Simulation summary

Cu3Au-type InPt3 was studied in HISS+SOC (remark: without LO-TO splitting), where its highest zone-center phonon frequency equals 191 cm-1.

Within r²SCAN, AsBaFeO6 (P312) (at the lattice parameters of BaRuAsO6) (remark: without LO-TO splitting) is found to have a highest zone-center phonon frequency of 688 cm-1.

Within MACE-MPA-0+D3(BJ) (machine-learned potential), Hf2Sn3S10 (P-3m1) (remark: without LO-TO splitting) is found to have a highest zone-center phonon frequency of 351 cm-1.

Mg3Pd6Ag2Au (C2/m) (+1.6% biaxial strain in the (001) plane) was studied in EAM (force field) (remark: doubtful: it relaxed to a cell whose proportions differ from the given one's by over 8%; without LO-TO splitting), where its highest zone-center phonon frequency equals 335 cm-1.

AlIrOsTi (F-43m) was studied in PET-OMAD-S+D3(BJ) (machine-learned potential) (remark: without LO-TO splitting), where its highest zone-center phonon frequency equals 344 cm-1.

Within SevenNet-0+D3(BJ) (machine-learned potential), CCdCsFO3 (P-6m2) (remark: without LO-TO splitting) is found to have a highest zone-center phonon frequency of 1423 cm-1.

Within r²SCAN, K2AgSbO4 (I-4) (+1% biaxial strain in the (001) plane) (remark: without LO-TO splitting) is found to have a highest zone-center phonon frequency of 695 cm-1.

GeS2 (I-42d) (-1.2% uniaxial strain along [110]) was studied in MACE-MPA-0 (machine-learned potential) (remark: without LO-TO splitting), where its highest zone-center phonon frequency equals 351 cm-1.

C7H10O5 (P21) (under 3 GPa pressure) was studied in HSE06+D3(BJ) (remark: without LO-TO splitting), where its highest zone-center phonon frequency equals 3343 cm-1.

IK2O6Y (Fm-3m) (under biaxial strain of +2% in the (001) plane) was studied in PBEsol (remark: without LO-TO splitting), where its highest zone-center phonon frequency equals 753 cm-1.

Within MACE-MPA-0 (machine-learned potential), In5Y3 (Cmmm) (remark: without LO-TO splitting) is found to have a highest zone-center phonon frequency of 149 cm-1.

CdI2-type SiS2 (P-3m1) (-1.5% biaxial strain in the (0001) plane) was studied in MACE-MPA-0+D3(BJ) (machine-learned potential) (remark: without LO-TO splitting), where its highest zone-center phonon frequency equals 504 cm-1. Experiment gives unstrained SiS2 (bulk chain structure of edge-sharing tetrahedra, Ibam) a highest zone-centre phonon of 630 cm⁻¹ (Raman).